With PBEsol, we obtain for Zn5S3Te2 (No. 5) (remark: without LO-TO splitting) a maximum zone-center phonon frequency (no LO-TO splitting) of 313 1/cm.

With PBEsol, we obtain for the cesium silver gold telluride Cs2AgAuTe2 (No. 187) (uniaxial strain ε = -0.5% along [0001]) (remark: without LO-TO splitting) a maximum zone-center phonon frequency (no LO-TO splitting) of 145 1/cm.

With r²SCAN+U, we obtain for the gallium molybdenum oxide GaMoO3 (No. 15) (remark: without LO-TO splitting) a maximum zone-center phonon frequency (no LO-TO splitting) of 798 1/cm.

Calculations on intermetallic CsMnBi (No. 129) with r²SCAN+rVV10 (remark: without LO-TO splitting) yield a maximum zone-center phonon frequency (no LO-TO splitting) of 173 1/cm.

With PET-MAD-S 1.6 (machine-learned potential), we obtain for AlB2-type vanadium diboride (No. 191) ([0001]–[1-100] shear strain: +3%) (remark: without LO-TO splitting) a maximum zone-center phonon frequency (no LO-TO splitting) of 901 1/cm.

With MACE-MPA-0 (machine-learned potential), we obtain for Pb7Se3Te4 (No. 166) (R-3m-type order, 43% pairs of dissimilar atoms) (remark: without LO-TO splitting) a maximum zone-center phonon frequency (no LO-TO splitting) of 167 1/cm.

Calculations on Cs2HPO4·2H2O (P21/c) with r²SCAN (remark: without LO-TO splitting) yield a maximum zone-center phonon frequency (no LO-TO splitting) of 3451 1/cm.

With MACE-MPA-0 (machine-learned potential), we obtain for the bismuth tin arsenide Bi2Sn3As6 (No. 160) (remark: without LO-TO splitting) a maximum zone-center phonon frequency (no LO-TO splitting) of 164 1/cm.

With r²SCAN+rVV10, we obtain for (C4H8N10)Cl2·2H2O (No. 2) (remark: without LO-TO splitting) a maximum zone-center phonon frequency (no LO-TO splitting) of 3512 1/cm.

Calculations on the manganese iron zinc carbide Mn2FeZnC (No. 123) with PET-OMat-S (machine-learned potential) (remark: without LO-TO splitting) yield a maximum zone-center phonon frequency (no LO-TO splitting) of 708 1/cm.

With HSE06, we obtain for CdO (I4/m) (+2.4% uniaxial strain along [100]) (remark: without LO-TO splitting) a maximum zone-center phonon frequency (no LO-TO splitting) of 558 1/cm. When unstrained CdO (rocksalt, Fm-3m) is measured, the highest zone-centre phonon is 262 cm⁻¹ (infrared measurements).

Calculations on HgPSeS2 (C2/m) (on the lattice of ZnPSeS2) with HSE06+D3 (remark: without LO-TO splitting) yield a maximum zone-center phonon frequency (no LO-TO splitting) of 607 1/cm.